DFT results

Sr₂Co(OH)₆ (space group P2₁/c, no. 14) was studied in r²SCAN+U, where its absolute value of eQV_zz/h at the cobalt nucleus equals 110 MHz and its highest nuclear quadrupole resonance frequency of cobalt equals 23.5 MHz. C₃H₆KNO₅ (space group P2₁/c, no. 14) was studied in r²SCAN+rVV10, where its K/μ equals 2.44, its vl equals 4.66 km/s, its transverse acoustic velocity equals 2.40 km/s, its average sound velocity equals 2.68 km/s, its TD equals 375 K and its minimum lattice thermal conductivity equals 1.2 W/m-K. wurtz-kesterite Cu₂ZnSiS₄ (+2.4% (100) biaxial strain, out-of-plane dimension fixed) was studied in SevenNet-l3i5 (machine-learned potential), where its energy relative to the unstrained structure equals 10.47 meV atom⁻¹ and its avg. in-plane stress (+ = tension) equals 3.612 GPa. Within r²SCAN, Sr₃(BO₃)₂ (space group R-3c, no. 167) is found to have an average ion-clamped dielectric constant of 2.90, an average static dielectric constant of 9.5, an average polar phonon energy of 52 meV and a mean phonon energy of 55 meV. Within PBEsol+SOC, Mn₅Ir (space group P4/mmm, no. 123) (remark: doubtful) is found to have a DOS near EF (about ±0.2 eV) of 1.260 states/eV per atom, a largest single-site spin moment (m_max) of 2.577 Bohr magnetons and a largest orbital moment magnitude on any atom of 0.036 Bohr magnetons. Within r²SCAN+U, NiPtO₄ (space group Cmmm, no. 65) is found to have an incompressibility of 181 GPa. Within r²SCAN+U, fluorite-type CoF₂ is found to have a shear modulus of elasticity of 50 GPa and a Young's modulus of elasticity of 133 GPa. As measured, CoF2 (P42/mnm) has a shear modulus of 39.2 GPa (single crystal, Voigt-Reuss-Hill average of measured single-crystal constants). Within r²SCAN, ScIn(BO₃)₂ (space group R-3, no. 148) (calculated at 300 K) is found to have a lattice thermal conductivity of 14 W/m-K, an isotope-pure lattice thermal conductivity (LTC) of 14 W/m-K, a κL at 100 nm grain size of 8.1 W/m-K, a lattice thermal diffusivity (D_lat) of 5.5 mm²/s, a CV per unit volume of 2.55 MJ/(m³ K) and a mode-heat-capacity-weighted average anharmonic linewidth as a percentage of frequency of 1.1.